r2SCAN predicts that AgZn4Al [F-43m] has a main component V_zz of the EFG tensor at Ag of 0.00 ×10²¹ V/m², a main component V_zz of the EFG tensor at Zn of -3.41 ×10²¹ V/m², an EFG asymmetry (Zn) of 0.00, a Zn NQCC (absolute value) of 10.0 MHz, a highest ν_NQR(Zn) of 3.01 MHz and a main component V_zz of the EFG tensor at Al of 0.00 ×10²¹ V/m².

r2SCAN+rVV10 predicts that monoclinic C8H20ClLiO8 [C2/c] has a Cl NQCC (absolute value) of 1.02 MHz and a highest ν_NQR(Cl) of 0.532 MHz.

r2SCAN+rVV10 predicts that Rh(111) on W2B(101) (CuAl2 structure) (remark: this method failed its lab check) has a work of interfacial separation per unit area of 5.45 J m⁻², a W_ad (capped at 2γ_metal) of 5.34 J m⁻² and a Young's contact angle of 0 °.

r2SCAN gives Zr12AgIn3 [P4/mmm] an elastic modulus c11 of 142 GPa, an elastic modulus c12 of 78.5 GPa, an elastic modulus c13 of 78.4 GPa, an elastic modulus c33 of 143 GPa, an elastic modulus c44 of 58.3 GPa and an elastic modulus c66 of 60.7 GPa.

r2SCAN+rVV10 gives VN(100) [Fm-3m] on top of ZnSe(110) [F-43m], coincidence cell 2 a minimum interfacial distance of 2.11 Å and an interfacial dipole of -0.870 eV.

r2SCAN predicts that WRu2Os [Cmcm] has a mean E_vac for a set of vacancies of 3.09 eV.

r2SCAN gives monoclinic Y5Ni [C2/m] a D(E_F) of 0.83 per eV per atom.

r2SCAN predicts that orthorhombic ordered Mg0.75Zn0.25O [Pmmm] (calculated at 600 K) has a κ_lat of 9.0 W/m·K, an isotopically pure lattice thermal conductivity of 9.1 W/m·K, a lattice thermal conductivity at a grain size of 100 nm of 5.8 W/m·K, a phononic thermal diffusivity of 2.2 mm²/s, a ρc_v of 4.10 MJ/(m³ K) and a heat-capacity-weighted phonon–phonon linewidth in per cent of frequency of 3.8.

r2SCAN predicts that RbBaCrH6 [F-43m] has a mean-field estimate of the ordering temperature of 5.0 K, a Curie-Weiss temperature θ_CW of -15 K, an energy width of the spin-wave spectrum of 1.7 meV and a maximum spin-wave velocity of 1.1 km s⁻¹.

r2SCAN+U and HSE06 predicts that monoclinic NaMoF6 [C2/m] has a strongest IR peak position of 638 cm-1, an I_IR of the strongest band of 600 km/mol, a summed IR intensity ΣI_IR of 2178 km/mol and a highest polar LO phonon frequency of 729 cm-1.

MACE-MPA-0 (machine-learned potential) predicts that tetragonal GeSc2Te4 [I-4m2] (remark: without LO-TO splitting) has an ω_max(Γ) of 186 cm-1.

r2SCAN+U gives monoclinic BaTi8O16 [C2/c] an elastic shear modulus of 43.2 GPa, a Young modulus of 117 GPa, a Poisson's ratio σ of 0.36, a mass density of 4.20 g/cm³, an inverse volume compressibility of 128 GPa and an elastic anisotropy index Aᵁ of 6.1.

HSE06 gives orthorhombic silver metasilicate [P2_12_12_1] a high-frequency dielectric constant of 3.88, a refractive index of 1.97, a birefringence of 0.016, a below-gap reflectance of 0.107 and an electronic part of the polarisability (α_el) of 9.42 Å³ per formula unit.

r2SCAN gives tetragonal Ti2PdPtCu2Al2 [P-4m2] a Pd NQCC (absolute value) of 1.75 MHz, a highest ν_NQR(Pd) of 0.525 MHz and a main component V_zz of the EFG tensor at Al of 0.04 ×10²¹ V/m².

r2SCAN gives tetragonal BaMg2PtAl [P4/mmm] a free-carrier plasma frequency of 2.22 eV, an rms band velocity at the Fermi level of 4.84 ×10⁵ m/s, a product of resistivity and mean free path of 54.7 ×10⁻¹⁶ Ω m², a minimum plasma frequency of 2.20 eV, a largest intraband plasma frequency of 2.24 eV and a resistivity–mean free path product along the best axis of 51.4 ×10⁻¹⁶ Ω m².

r2SCAN+SOC gives p-type transport in hexagonal SrAgAs [P6_3/mmc] (remark: The undoped crystal's own electrons and holes change the coefficient by 10 μV/K or more up to 10¹⁸ per cm³ at 300 K, up to 10¹⁹ at 600 K and up to 10¹⁹ at 900 K, and the second set's often at heavier doping and lower temperature too. Those values, of which some even have their sign reversed, hang on the gap, and on giving electrons and holes the same relaxation time. r2SCAN usually makes a gap too narrow. HSE06 gives these bands a gap of 0.32 eV) a thermopower at 600 K for a doping level of 1e+18 cm⁻³ of -14 μV K⁻¹, a thermopower at 600 K for a doping level of 1e+19 cm⁻³ of 211 μV K⁻¹ and a thermopower at 600 K for a doping level of 1e+20 cm⁻³ of 106 μV K⁻¹.

HSE06 gives triclinic C11H7NO2 [P-1] a theoretical bandgap of 2.72 eV.

r2SCAN+U gives monoclinic BaZnVF7 [P2_1/c] a bulk modulus K of 66 GPa.

r2SCAN predicts that BaCaGa2Al2 [P-3m1] has an Al 3p orbital occupancy per atom of 2.4 and an occupied Al 3p band centre relative to E_F of -2.26 eV.

r2SCAN+SOC predicts that p-type transport in trigonal thallous tungstate [P-3m1] has a max. power factor/τ (T = 300 K) of 16 ×10¹⁰ W/(m K² s), a max. power factor/τ (T = 600 K) of 22 ×10¹⁰ W/(m K² s) and a max. power factor/τ (T = 900 K) of 23 ×10¹⁰ W/(m K² s).

r2SCAN predicts that spinel ZnCr2Se4 (calculated at 600 K) has a cutoff frequency for 50% of the phonon heat transport of 48 cm-1 and a cutoff frequency for 90% of the phonon heat transport of 115 cm-1.

r2SCAN gives orthorhombic Nb2MoCr [Imma] a mean Bader charge on niobium atoms of 0.43 e, a mean Bader charge on molybdenum atoms of -0.54 e and a mean Bader charge on chromium atoms of -0.31 e.

r2SCAN gives monoclinic ZnAl4O7 [C2/c] (calculated at 300 K) a lattice thermal conductivity κ_L in the a direction of 3.6 W/m·K, a lattice thermal conductivity along [010] of 3.2 W/m·K and a κ_L along c of 5.8 W/m·K.

r2SCAN+rVV10 gives K3AuO(110) [Pm-3m] on top of Ba2ZrS4(001) [I4/mmm] an interface separation energy of 0.73 J m⁻², a minimum interfacial distance of 2.39 Å and an interfacial dipole of -2.81 eV.

HSE06 predicts that Fr2RbScBr6 [Fm-3m] has a theoretical bandgap of 4.75 eV.

Experimentally, Lu2Si2O7 (beta (type C), C2/m) has a Young's modulus of 198 GPa (ceramic, 300 K, nanoindentation). r2SCAN gives tetragonal lutetium disilicate [P4_32_12] an elastic shear modulus of 82 GPa and a Young modulus of 212 GPa.

r2SCAN gives tetragonal TaV2Rh [P4_2/mmc] a Ta 5d orbital occupancy per atom of 4.1, an occupied Ta 5d band centre relative to E_F of -2.60 eV, a V 3d orbital occupancy per atom of 3.9, an occupied V 3d band centre relative to E_F of -1.73 eV, a Rh 4d orbital occupancy per atom of 8.1 and an occupied Rh 4d band centre relative to E_F of -3.62 eV.

r2SCAN+U predicts that Mn2IrO6 [Pnnm] has a saturation magnetic polarisation J_s of 0.63 T and a spin polarization ratio at the Fermi level of 92 %.

r2SCAN+U gives cubic TlPuO3 [Fd-3m] a total magnetic moment per atom of 0.60 μB/atom.

optB88-vdW gives trigonal ZrSn2S4Se2 [P3m1] (+3% uniaxial deformation along [11-20]) an E_strain of 6.598 meV atom⁻¹ and a uniaxial stress (tension positive) of 2.797 GPa.

r2SCAN with HSE06 band edges predicts that beryllium on the boron site (Be_B) in dolomite-type barium titanium borate (in the growth regime where the defect forms most readily) (remark: further charges may be stable; The perfect crystal gains by a distortion that a defect or a carrier set off in another calculation, so it is probably unstable at 0 K, and these numbers are for the undistorted form) has a formation energy for E_F in the middle of the band gap of 1.10 eV.

r2SCAN+rVV10 gives Tl2PbPuS4 [P2/m] a total magnetic moment per atom of 0.00 μB/atom.